Computed values

With r²SCAN, we obtain for Rh2TiGe (space group I4/mmm) a formation energy of -0.83 eV per atom.
With r2SCAN+rVV10, we obtain for tetragonal BaAg$_2$AlTe$_4$ (space group No. 121) an absorption of a small sphere in water (400 to 700 nm) of 6.2 μm²/μm³ and an absorption of a small sphere in water (700 to 1350 nm) of 5.9 μm²/μm³.
With HSE06, we obtain for K3As4OBr2Cl4F7 (space group P1) an electronic permittivity of 2.41, a lowest optical vibration at Γ of 22 cm⁻¹ and a highest vibration at Γ, with the longitudinal shift of 801 cm⁻¹.
With r2SCAN+rVV10, we obtain for amorphous silicon yttrium oxynitride (Si$_{0.77}$Y$_{0.23}$O$_{0.809}$N$_{0.717}$) (remark: a learned potential made the glass) a harmonic heat capacity (100 K) of 0.196 J/(g K), a harmonic heat capacity (150 K) of 0.322 J/(g K), a harmonic heat capacity (200 K) of 0.430 J/(g K), a harmonic heat capacity (250 K) of 0.520 J/(g K), a harmonic heat capacity (300 K) of 0.595 J/(g K) and a harmonic heat capacity (400 K) of 0.705 J/(g K).
Calculations on tetragonal K$_2$ZnSn$_2$Se$_6$ (space group No. 130) with r²SCAN yield a cohesive energy of 3.13 eV per atom.
With HSE06, we obtain for tetragonal AuHg$_2$BSe$_4$ (space group No. 82) a calculated smallest direct gap of 0.161 eV.
Calculations on Fd-3m NdMg2(110) on I4/m Nb5Se4(100) with r2SCAN+rVV10 yield a work of separation of 1.38 J/m², a shortest distance across of 2.61 Å and a contact potential of -0.44 eV.
Calculations on the (101) surface of monoclinic Sc$_{12}$C$_5$S$_7$ (space group No. 12) with r²SCAN yield a work function of 3.19 eV.
Calculations on 1T-silicon ditelluride (space group No. 164) (under biaxial strain of +1.2% in the (0001) plane) with rVV10 yield a lowest optical phonon at the zone centre (negative if imaginary) of 75.87 cm⁻¹.
Calculations on orthorhombic Sr$_3$YTe$_4$ (space group No. 65) with r2SCAN+rVV10 yield a states at the Fermi level per eV per atom of its element (Sr 4d) of 0.30, a states at the Fermi level per eV per atom of its element (Y 4d) of 1.18, a states at the Fermi level per eV per atom of its element (Te 5s) of 0.003 and a states at the Fermi level per eV per atom of its element (Te 5p) of 0.041.
Calculations on monoclinic BaSnS$_2$ (space group No. 14) with HSE06, corrected for spin-orbit coupling yield a calculated least direct gap of 2.34 eV. Experimentally, it has a band gap of 2.4 eV (monoclinic).
With r2SCAN+rVV10, we obtain for trigonal Ag$_2$F(01-11) on top of defect chalcopyrite ZnIn$_2$Te$_4$(100) a shortest distance across of 2.72 Å and an interface dipole of -0.871 eV.
Calculations on HfOS (space group P4/nmm) (wavelength: 355, thickness: 2000, diameter: 80, bias: 5, gap: HSE06, bands: semilocal) with AMSET (on r2SCAN's bands) yield a mobility of electrons in the photodiode of 151.9 cm²/(V s) and a mobility of holes in the photodiode of 99.4 cm²/(V s).
With r2SCAN+U, we obtain for La2Cu2O5 (space group P42/m) a volume of 13.6 Å³ per atom. Measurements on La2Cu2O5 (Pbam) find a volume of 12.52 Å³/atom (296 K, diffraction).
With r²SCAN, we obtain for hexagonal Ta$_{16}$CdC$_8$As$_7$ (space group No. 187) a bulk modulus of 227 GPa.
Calculations on TlCeTe2 (space group R-3m) with r2SCAN+rVV10 yield a net magnetic moment of 0.00 μB per atom.
With r2SCAN with HSE06 band edges, we obtain for V$_{O}$ in trigonal barium metatantalate (space group No. 162) (at the defect's most favorable μ limit) a formation energy with Fermi level in mid gap of 0.41 eV.
With r²SCAN, we obtain for monoclinic Pd$_6$Zn$_2$Bi (space group No. 12) an electrons per atom (filled shells, Bi 6p) of 3.2 and a band centre from the Fermi level (filled shells, Bi 6p) of -3.98 eV.
Calculations on tetragonal Ba$_2$Pd$_3$InSn$_4$ (space group No. 115) with r²SCAN yield an interband ε2 (0.5 eV) of 76, an interband ε2 (0.75 eV) of 37, an interband ε2 (1 eV) of 30, an interband ε2 (1.25 eV) of 18, an interband ε2 (1.5 eV) of 14 and an interband ε2 (2 eV) of 15.
With r2SCAN+U, we obtain for trigonal MnRhVO$_6$ (space group No. 163) a mean spins with what they induce (Mn) of 3 μB.
Calculations on rock-salt hafnium nitride with r²SCAN yield a resistivity rise at 300 K of 0.40 % per K, a resistivity at 77 K of 2.3 μΩ cm, a resistivity of 8nm wire along best of three axes at 300 K of 22 μΩ cm, a current weighted mean free path at 300 K of 4.4 nm, a Drude lifetime at 300 K of 3.6 fs and an electronic thermal conductivity by Wiedemann Franz at 300 K of 47 W/(m K).
With r2SCANh, we obtain for tetragonal GeSi$_4$As$_4$ (space group No. 82) a calculated band gap of 1.29 eV.
With PBEsol, we obtain for rhombohedral LaPdCuGa (space group No. 160) a volume of 19.6 Å³ per atom.
Calculations on a free-standing 2D crystal of monoclinic HfZrSe$_3$Te (space group No. 12) (3 ML) with rVV10 (remark: doubtful: differences from other cells or methods may come from unequal k-meshes, smearings or other settings) yield a cleavage energy of 0.46 J/m².
Calculations on orthorhombic ordered IrGa$_{0.5}$Al$_{1.5}$ (space group No. 26) with r²SCAN yield a field gradient Vzz (Ga) of -4.24 ×10²¹ V/m², a field gradient's asymmetry (Ga) of 0.49, a quadrupole coupling size (Ga) of 17.5 MHz and a highest NQR line (Ga) of 9.10 MHz.
Calculations on tetragonal CeAcB$_{12}$ (space group No. 123) with r²SCAN yield a resistivity times mean free path along worst axis of 19.4 ×10⁻¹⁶ Ω m².
With r2SCAN+rVV10 with HSE06 band edges, we obtain for 1L-PtSe$_2$/1L-WTe$_2$ an electron barrier from the lower sheet into the upper of -0.388 eV.
Calculations on monoclinic C$_4$H$_{20}$N$_4$O$_6$P$_2$Zn (space group No. 14) with r2SCAN+rVV10 yield an energy above hull of 129 meV/atom, a cohesive energy of 4.00 eV/atom and a density of 1.96 g/cm³.
With r²SCAN, we obtain for monoclinic Nb$_2$Ru$_3$Zn$_2$ (space group No. 12) an absorption of a small sphere in water (400 to 700 nm) of 7.3 μm²/μm³ and an absorption of a small sphere in water (700 to 1350 nm) of 3.2 μm²/μm³.
Calculations on β-Mo$_2$N(101) on top of tetragonal CdZnTe$_2$(100) [zincblende (110)] with r2SCAN+rVV10 (remark: this method failed a lab check: work of separation) yield a work of separation of 2.37 J/m².
With HSE06 + spin-orbit coupling, we obtain for holes in KYW2O8 (space group C2/c) (remark: The holes are so heavy that they may hop rather than move in bands, which the calculation assumes) a highest power factor over relaxation time (300 K) of 12 ×10¹⁰ W/(m K² s), a highest power factor over relaxation time (600 K) of 15 ×10¹⁰ W/(m K² s) and a highest power factor over relaxation time (900 K) of 16 ×10¹⁰ W/(m K² s).
With r2SCAN+U, we obtain for monoclinic Na$_2$CuPt$_2$O$_6$ (space group No. 12) a mean field temperature of 1.4 K and a Curie Weiss temperature of -1.5 K.